Calculations on zirconium aluminum nitride (Zr2AlN) in R-3m, no. 166 with MS0 yield a theoretical electronic band gap of 0.00 eV. With HSE06, we obtain for C16H10BrFO in P-1, no. 2 a theoretical electronic band gap of 3.01 eV. Calculations on B6NP5 in Pmm2, no. 25 with HSE06 yield a theoretical electronic band gap of 1.74 eV. With rVV10, we obtain for LuBrI2 in P2_1/m, no. 11 ((010) biaxial strain, ε = -1.5%) a theoretical electronic band gap of 2.24 eV. Calculations on Mg2Zr2PdAuIn2 in P-4m2, no. 115 with HSE06 yield a theoretical electronic band gap of 0.00 eV. With r2SCAN+U, we obtain for Sr2UAmO6 in P21/c a theoretical electronic band gap of 0.56 eV. With HSE06, we obtain for lanthanum bismuth oxide (La4Bi2O9) in P1, no. 1 a theoretical electronic band gap of 3.61 eV. With HSE06, we obtain for iron gallium fluoride (FeGaF6) in R-3, no. 148 a theoretical electronic band gap of 5.24 eV. With WC, we obtain for lead tin zinc telluride (PbSn2ZnTe4) in P4mm, no. 99 (at p = 8 GPa) a theoretical electronic band gap of 0.00 eV. Calculations on ThWO4(TeO3) in P2_1/c, no. 14 with r2SCAN yield a theoretical electronic band gap of 3.74 eV. With HSE06, we obtain for CdBeSe2 in Cc a theoretical electronic band gap of 2.85 eV. With HSE06, we obtain for gadolinium indium selenide (GdInSe2) in R-3m, no. 166 a theoretical electronic band gap of 1.15 eV. Calculations on Cd5SSeTe3 in Cm, no. 8 ((001) biaxial strain, ε = +3%) with PBE0 yield a theoretical electronic band gap of 1.85 eV. With HSE06, we obtain for Ag3I2Cl in P3m1, no. 156 a theoretical electronic band gap of 2.16 eV. Calculations on SOBr2 in Pca2_1, no. 29 with HSE06 yield a theoretical electronic band gap of 3.62 eV. With HSE06, we obtain for sodium magnesium tin selenide (Na2MgSn2Se6) in C2/m, no. 12 a theoretical electronic band gap of 1.61 eV. Calculations on Na2CuO2 in Immm with HSE06 yield a theoretical electronic band gap of 2.40 eV. Calculations on CdHg3Mg4S2Se6 in Cm (-2% uniaxial strain along [010]) with GW (G₀W₀@r2SCAN) yield a theoretical electronic band gap of 1.10 eV. With HSE06, we obtain for Ba2GaSe4 in P21/m a theoretical electronic band gap of 0.00 eV. As measured, Ba2GaSe4 (P21/c) has a band gap of 1.63 eV (UV/vis/NIR diffuse reflectance). Calculations on GeTe (germanium telluride) in R3m, no. 160 with HSE06 yield a theoretical electronic band gap of 0.00 eV. Measurements on GeTe (amorphous) find an optical gap of 0.5 eV (300 K, photon energy where absorption coefficient is 100 cm-1, optical absorption). With MS2, we obtain for Na3Sn2ClF6 in R-3c a theoretical electronic band gap of 3.42 eV. In the lab, Na3Sn2ClF6 (R-3c) shows a band gap of 3.88 eV (UV-vis-NIR diffuse reflectance). Calculations on europium aluminum sulfide (EuAl4S7) in Pmn2_1, no. 31 with HSE06 yield a theoretical electronic band gap of 3.35 eV. Calculations on CuAgO in Cmcm with HSE06 yield a theoretical electronic band gap of 1.85 eV. With r2SCAN+U, we obtain for CeCrZrO6 in P42nm a theoretical electronic band gap of 0.67 eV.